Calculated properties

Task: estimate the DFT (PBEsol) result for wurtzite indium nitride (space group P63mc, #186) (remark: without LO-TO splitting).
Answer: highest zone-center phonon frequency 560 cm-1
Experiment gives InN (F-43m) a highest zone-centre phonon of 457 cm⁻¹ (film, Raman scattering).

Task: estimate the DFT (r2SCAN) result for Ta2O5 (space group P6/mmm).
Answer: density 5.06 g/cm³, energy above competing phases 136 meV/atom and cohesive energy 7.26 eV/atom
As measured, Ta2O5 (phase not stated) has a density of 8.2 g/cm³ (printed as specific gravity). As measured, Ta2O5 (rhombic) has a cohesive energy of 7.1745 eV per atom (0 K).

Task: estimate the DFT (PBE) result for As2K2Pd (space group Cmcm, #63).
Answer: volume 29.2 Å³/atom

Q: What does G0W0 with spin-orbit coupling give for KLiTe (space group P63/mmc, #194)?
A: The computed band gap is 4.05 eV.

Q: What does hybrid DFT (HSE06) give for SiB3N3H4 (space group C2)?
A: The computed band gap is 5.78 eV.

Task: estimate the r2SCAN+rVV10 result for O8P2W (space group C2/m, #12).
Answer: density 4.65 g/cm³, energy above competing phases -13 meV/atom and cohesive energy 5.77 eV/atom

Task: estimate the DFT (r2SCAN) result for AlGaO4Sr (space group P1, #1).
Answer: volume 14.1 Å³/atom

Q: What does rev-vdW-DF2 give for Cd2SeTe (space group P3m1, #156)?
A: The formation energy is -0.46 eV/atom.